Computed values

| compound | symmetry | theory | result | observed |
|---|---|---|---|---|
| Y$_5$SiTe$_5$ | C2/m | r²SCAN+rVV10 | density of states at the Fermi energy including spin-orbit interaction 0.22 per eV per atom | - |
| CuYCaS$_3$ | P2$_1$/m | r²SCAN + SOC | spin splitting of the valence band 0.00 meV; linear-in-k valence-band spin-splitting parameter 0.00 eV Å; conduction-band spin splitting 0.00 meV; SOC-induced spin-splitting parameter α (conduction band) 0.00 eV Å | - |
| BiYO$_3$ | R3c | HSE | calculated band gap 4.47 eV | BiYO3 (defective fluorite-type cubic, Fm-3m): smallest direct gap = 3.6 eV (film, spectroscopic ellipsometry and optical transmission) |
| Be3Ga4Si3B2N12 | Pc | a calculation of effective masses (r²SCAN on HSE06's structure, without spin-orbit coupling) | energy separation between the highest and second-highest valence bands at the VBM k-point 0.01 eV | - |